DFT results

As2Te2S (space group No. 2) by r2SCAN+rVV10 → band gap pressure coefficient -180 meV/GPa, calculated slope of E_g versus the natural logarithm of volume 3.14 eV, calculated rate of change of the minimum vertical gap with the natural logarithm of volume 2.74 eV, bulk modulus (K) 17.5 GPa
SnS (space group Cmcm) by r2SCAN+rVV10 → band gap pressure coefficient -331 meV/GPa, calculated slope of E_g versus the natural logarithm of volume 5.41 eV, calculated rate of change of the minimum vertical gap with the natural logarithm of volume 1.46 eV, bulk modulus (K) 16.3 GPa; vs expt.: SnS (Pnma): bulk modulus = 36.6 GPa (synchrotron powder XRD under pressure)